{"compound": "orthorhombic Al2GeO5", "space_group": "Cmcm, No. 63", "system": "(001) face, 4.7 Å film", "method": "HSE06 hybrid DFT", "calculated bandgap [eV]": 4.15}
{"compound": "monoclinic BiSbO2S", "space_group": "C2/m, No. 12", "method": "r2SCAN meta-GGA", "calculated bandgap [eV]": 1.66}
{"compound": "tetragonal Sn3Ge2C", "space_group": "I-4m2, No. 119", "method": "HSE12s", "calculated bandgap [eV]": 0.00}
{"compound": "CoB", "space_group": "Cmcm", "system": "no spin", "expt.": "CoB (Pnma): band gap = 0 eV (a metal, no gap)", "method": "r2SCAN meta-GGA", "calculated bandgap [eV]": 0.00}
{"compound": "orthorhombic Ca2MgPd2", "space_group": "Immm, No. 71", "system": "+2.4% biaxial strain in the (001) plane", "method": "HSE06 hybrid DFT", "calculated bandgap [eV]": 0.00}
{"compound": "rhombohedral nickel monoxide (NiO)", "space_group": "R-3m, No. 166", "system": "-2% uniaxial strain along [1-100]", "expt.": "unstrained NiO (R-3m): band gap = 4.0 eV (powder, O K-edge x-ray emission and absorption)", "method": "r2SCANh", "remark": "doubtful: the step to a band edge, which was taken from another method's bands, may not hold here", "calculated bandgap [eV]": 3.97}
{"compound": "orthorhombic AgAl(SeO3)2", "space_group": "Pna2_1, No. 33", "method": "HSE06 hybrid DFT", "calculated bandgap [eV]": 4.75}
{"compound": "triclinic RuW2Se4", "space_group": "P-1, No. 2", "method": "HSE06 hybrid DFT", "calculated bandgap [eV]": 1.05}
{"compound": "rhombohedral Ti3N2", "space_group": "R-3c, No. 167", "method": "r2SCAN meta-GGA", "calculated bandgap [eV]": 0.00}
{"compound": "rhombohedral La2SnBr2", "space_group": "R-3m, No. 166", "system": "-1% biaxial strain in the (0001) plane", "method": "rVV10", "remark": "doubtful: the gap is so narrow that the bands may be crossed or inverted", "calculated bandgap [eV]": 0.11}
{"compound": "monoclinic C4H6N6O3", "space_group": "C2/c, No. 15", "system": "+2.4% biaxial strain in the (001) plane, other dimensions held", "method": "HSE06+D3", "calculated bandgap [eV]": 3.57}
{"compound": "monoclinic Ca2CoReO6", "space_group": "P2_1/c, No. 14", "method": "HSE06 hybrid DFT", "calculated bandgap [eV]": 1.16}
{"compound": "Li2RaSiS4", "space_group": "I-42m", "method": "DD-RSH-CAM", "calculated bandgap [eV]": 4.65}
{"compound": "tetragonal SrAu2Br8", "space_group": "I422, No. 97", "method": "HSE06 hybrid DFT", "calculated bandgap [eV]": 1.57}
{"compound": "rhombohedral Ca2Cu15Zn2", "space_group": "R-3m, No. 166", "method": "r2SCAN meta-GGA", "calculated bandgap [eV]": 0.00}
{"compound": "hexagonal La2O3", "space_group": "P-3m1", "expt.": "band gap = 5.9 eV", "method": "DSH", "calculated bandgap [eV]": 6.34}